{"compound": "Rh (metallic rhodium)", "method": "DFT-PBEsol", "orientation-averaged linear thermal expansion coefficient αL(300 K) [ppm/°C]": 7.719, "thermodynamic Grüneisen parameter γth at 300 K": 2.294, "constant-pressure heat capacity (Cp) at 300 K [J/(mol K)]": 24.70, "absolute entropy at 298.15 K [J/(mol K)]": 30.72, "experiment": "linear thermal expansion coefficient = 8.3 10⁻⁶/K (mean coefficient), Grüneisen parameter = 2.26 (at normal volume (V/V0 = 1)), heat capacity = 25 J/(mol K) (298.15 K, evaluated compilation), standard entropy = 31.54 J/(mol K) (fcc, 298.15 K)"}
{"compound": "B2 AlIr", "method": "DFT-PBE", "orientation-averaged linear thermal expansion coefficient αL(300 K) [ppm/°C]": 8.408, "thermodynamic Grüneisen parameter γth at 300 K": 2.119, "constant-pressure heat capacity (Cp) at 300 K [J/(mol K)]": 45.98, "absolute entropy at 298.15 K [J/(mol K)]": 56.74}
{"compound": "rock-salt CaSe", "space_group": "Fm-3m", "method": "DFT (LDA)", "orientation-averaged linear thermal expansion coefficient αL(300 K) [ppm/°C]": 13.64, "thermodynamic Grüneisen parameter γth at 300 K": 1.454, "constant-pressure heat capacity (Cp) at 300 K [J/(mol K)]": 48.22, "absolute entropy at 298.15 K [J/(mol K)]": 67.94, "experiment": "heat capacity = 11.5 cal/(mol K) (298.15 K), standard entropy = 67 J/(mol K) (single crystal, 298 K)"}
{"compound": "LiH", "space_group": "Fm-3m", "method": "DFT-PBEsol", "remark": "doubtful", "orientation-averaged linear thermal expansion coefficient αL(300 K) [ppm/°C]": 27.73, "thermodynamic Grüneisen parameter γth at 300 K": 1.089, "constant-pressure heat capacity (Cp) at 300 K [J/(mol K)]": 27.58, "absolute entropy at 298.15 K [J/(mol K)]": 18.198, "experiment": "linear thermal expansion coefficient = 35.22 10⁻⁶/K (298 K), heat capacity = 29.15 J/(mol K) (300 K), standard entropy = 20 J/(mol K) (298.15 K, evaluated compilation)"}
{"compound": "D022 niobium trialuminide (NbAl3)", "method": "PET-OMAD-S (machine-learned potential)", "orientation-averaged linear thermal expansion coefficient αL(300 K) [ppm/°C]": 13.73, "thermodynamic Grüneisen parameter γth at 300 K": 2.013, "constant-pressure heat capacity (Cp) at 300 K [J/(mol K)]": 90.48, "absolute entropy at 298.15 K [J/(mol K)]": 94.28}
{"compound": "B6Ta2Ti", "space_group": "No. 166", "method": "PET-OMAD-S (machine-learned potential)", "orientation-averaged linear thermal expansion coefficient αL(300 K) [ppm/°C]": 6.812, "thermodynamic Grüneisen parameter γth at 300 K": 1.698, "constant-pressure heat capacity (Cp) at 300 K [J/(mol K)]": 145.53, "absolute entropy at 298.15 K [J/(mol K)]": 120.33}
{"compound": "rock-salt lithium bromide (LiBr)", "space_group": "No. 225", "system": "at 10 GPa", "method": "DFT-PBE", "orientation-averaged linear thermal expansion coefficient αL(300 K) [ppm/°C]": 17.37, "thermodynamic Grüneisen parameter γth at 300 K": 1.504, "constant-pressure heat capacity (Cp) at 300 K [J/(mol K)]": 45.90, "absolute entropy at 298.15 K [J/(mol K)]": 57.76, "experiment": "LiBr (Fm-3m) at ambient pressure: Grüneisen parameter = 1.7 (298 K, thermal expansion), heat capacity = 48.91 J/(mol K) (298 K); LiBr (cubic, Fm-3m) at ambient pressure: standard entropy = 74.1 J/(mol K) (298 K); LiBr (rock-salt, Fm-3m) at ambient pressure: linear thermal expansion coefficient = 49 10⁻⁶/K"}
{"compound": "V3W", "space_group": "No. 225", "method": "PET-OMAD-S (machine-learned potential)", "orientation-averaged linear thermal expansion coefficient αL(300 K) [ppm/°C]": 7.697, "thermodynamic Grüneisen parameter γth at 300 K": 1.602, "constant-pressure heat capacity (Cp) at 300 K [J/(mol K)]": 93.68, "absolute entropy at 298.15 K [J/(mol K)]": 120.20}
{"compound": "Ni2Si2Zr", "space_group": "No. 69", "method": "DFT-PBEsol", "orientation-averaged linear thermal expansion coefficient αL(300 K) [ppm/°C]": 8.342, "thermodynamic Grüneisen parameter γth at 300 K": 1.698, "constant-pressure heat capacity (Cp) at 300 K [J/(mol K)]": 111.45, "absolute entropy at 298.15 K [J/(mol K)]": 122.15}
{"compound": "ordered Hf0.25Ti0.75C", "space_group": "No. 221", "method": "PET-OMAD-S (machine-learned potential)", "orientation-averaged linear thermal expansion coefficient αL(300 K) [ppm/°C]": 6.969, "thermodynamic Grüneisen parameter γth at 300 K": 1.610, "constant-pressure heat capacity (Cp) at 300 K [J/(mol K)]": 36.74, "absolute entropy at 298.15 K [J/(mol K)]": 30.84}
{"compound": "B1 hafnium monocarbide (HfC)", "method": "DFT-PBEsol", "orientation-averaged linear thermal expansion coefficient αL(300 K) [ppm/°C]": 5.339, "thermodynamic Grüneisen parameter γth at 300 K": 1.601, "constant-pressure heat capacity (Cp) at 300 K [J/(mol K)]": 37.90, "absolute entropy at 298.15 K [J/(mol K)]": 38.80, "experiment": "linear thermal expansion coefficient = 6.3 10⁻⁶/K (ceramic, mean up to the given temperature), heat capacity = 36.2 J/(mol K) (ceramic), standard entropy = 9.85 cal/(mol K) (298 K)"}
{"compound": "MoTa", "space_group": "No. 221", "method": "PET-OMAD-S (machine-learned potential)", "orientation-averaged linear thermal expansion coefficient αL(300 K) [ppm/°C]": 7.104, "thermodynamic Grüneisen parameter γth at 300 K": 1.899, "constant-pressure heat capacity (Cp) at 300 K [J/(mol K)]": 47.94, "absolute entropy at 298.15 K [J/(mol K)]": 67.68}